| compound | space group | case | functional | least direct gap by G0W0 from PBE [eV] | excess of the least direct gap over the band gap by G0W0 from PBE [eV] | measured |
|---|---|---|---|---|---|---|
| demicheleite-(I) (BiSI) | Pnma | start: PBE | G0W0 from PBE | 2.50 | 0.01 | smallest direct gap 1.63 eV (room-temperature photoluminescence peak) |
| K₂Sb₂B₂O₇ | P3̄m1 | start: PBE | G0W0 from PBE | 4.97 | 0.44 | - |